Computed values

F6SiSn (P3, trigonal) by r²SCAN => calculated density 4.02 g/cm^3, signed distance to the hull of all other phases (positive above) 28 meV atom⁻¹, cohesive energy (E_coh) 4.67 eV per atom
CrLiO3V (C2/m, monoclinic) by PBE+U => magnetization M 0.50 Bohr magnetons per atom
Bi2LuO6Y (R3, rhombohedral) by r²SCAN => calculated density 8.29 g/cm^3, cohesive energy (E_coh) 5.54 eV per atom
bcc Mo, pressure: 15 GPa by PBEsol => unit-cell parameter a 3.080 Å, calculated density 10.91 g/cm^3, mean NN distance 2.667 Å, minimum first-shell coordination distance d_min of Mo 2.667 Å, distance from Mo to its farthest first-shell neighbor 2.667 Å, ΔV/V -4.690 %; vs experiment: Mo (bcc, Im-3m) at ambient pressure: a = 3.15 Å (298 K); Mo (cubic, Im-3m) at ambient pressure: density 10.2 g/cm³
Cr3RhN (P-4m2) by PBEsol => largest site-resolved magnetic moment 0.90 μB, Js 0.03 T, Fermi-level spin polarization magnitude 10 %
BaBiI (P4/nmm) by r2SCAN+rVV10 => plasma energy (minimum over polarisation directions) 0.14 eV, solar absorptance αs (flat surface) 45 %, localised surface plasmon Q factor (−ε1/ε2) for 633 nm light 0.00, reflectance at 633 nm 64 %
AlCaSi (P-6m2, hexagonal) by r²SCAN => magnetization M 0.00 Bohr magnetons per atom
CuKO2 (Cmcm, orthorhombic), temperature: 300 by Boltzmann equation in PET-OMAD, on a structure that the potential relaxed and DFT didn't => direction-averaged lattice thermal conductivity at 300 K from the phonon BTE with a machine-learning interatomic potential 4.36 W m-1 K-1, maximum directional lattice thermal conductivity κ_lat at T = 300 K (BTE with MLIP force constants) 9.38 W m-1 K-1, lattice contribution to the thermal conductivity at 300 K, minimized over direction (Boltzmann equation, ML interatomic potential) 1.66 W m-1 K-1, lattice thermal conductivity anisotropy ratio κ_max/κ_min at 300 K (BTE, machine-learned potential) 5.65, average isotopically pure lattice thermal conductivity at 300 K (BTE, machine-learning potential) 4.41 W m-1 K-1, mean relative phonon linewidth at 300 K (BTE, machine-learning potential) 3.4 %
Ba4I5Sb (Cmmm, orthorhombic) by r2SCAN+rVV10 => calculated density 4.30 g/cm^3, signed distance to the hull of all other phases (positive above) 64 meV atom⁻¹, cohesive energy (E_coh) 3.76 eV per atom
Rh2AlZn (P4/mmm) by WC => density of states within about 0.4 eV of the Fermi energy 0.324 states/eV per atom
Au2BiSn (P-6m2, hexagonal) by r²SCAN => computed bandgap 0.00 eV
KMnO2 (C2/m, monoclinic) by HSE06 => Eg^HSE06 3.89 eV
Na2TiF6 (P321) by r2SCAN+rVV10 => calculated density 2.87 g/cm^3, signed distance to the hull of all other phases (positive above) -46 meV atom⁻¹, cohesive energy (E_coh) 4.88 eV per atom; vs experiment: Na2TiF6 (hexagonal, P-3m1): density 2.78 g/cm³
BeOsV (Pnma, orthorhombic) by r²SCAN => calculated density 11.57 g/cm^3, cohesive energy (E_coh) 5.75 eV per atom, D(EF) 0.491 per eV per atom
Co2IO6 (P312), compare: mixture by LDA => V0 (LDA) 9.75 Å3/atom, E_f (LDA) -0.866 eV per atom, maximum local magnetic moment (LDA) 2.17 μB
C2SiZr (R3m, rhombohedral), uniaxially strained by +0.75% along [0001] by mBJ => electron band mass 0.54 m_e
cuprite (Cu2O), biaxial ε∥ = +2.4%, (110) plane by PBEsol+D3(BJ) => directionally averaged hole effective mass (harmonic mean) 0.301 m_e, energy relative to the unstrained structure 0.424 meV atom⁻¹, average in-plane normal stress (+ tensile, − compressive) 0.297 GPa; vs experiment: unstrained Cu2O (Pn-3m): hole mass 0.58 m_e (cyclotron resonance)
As2Cu2KSm (P-3m1, trigonal) by r²SCAN => calculated density 5.81 g/cm^3, signed distance to the hull of all other phases (positive above) -14 meV atom⁻¹, D(EF) 0.16 per eV per atom
BaO2Sr (Pmmn, orthorhombic) by HSE06 => atomic volume 19.1 Å3/atom
wurtzite CdTe (P63mc) by PBE+D3 => atomic volume 35.0 Å3/atom; vs experiment: CdTe (F-43m): volume 34.01 Å³/atom (diffraction)
Ca3Zn2 (P4/mbm, tetragonal) by r2SCAN, for the best-conducting or the mean polarisation => energy of the lowest-lying plasmon mode for the most conducting or the mean polarization 10.42 eV
O1-CoO2 (P-3m1, trigonal), spin-unpolarized by r²SCAN => formation energy per atom -0.96 eV per atom
HfZrCN (P4/mmm) by PBE (remark: without LO-TO splitting) => maximum zone-center phonon frequency (no LO-TO splitting) 537 cm-1
CNa2S3 (C2/c, monoclinic) by r²SCAN => calculated density 1.66 g/cm^3, signed distance to the hull of all other phases (positive above) 169 meV atom⁻¹, cohesive energy (E_coh) 3.63 eV per atom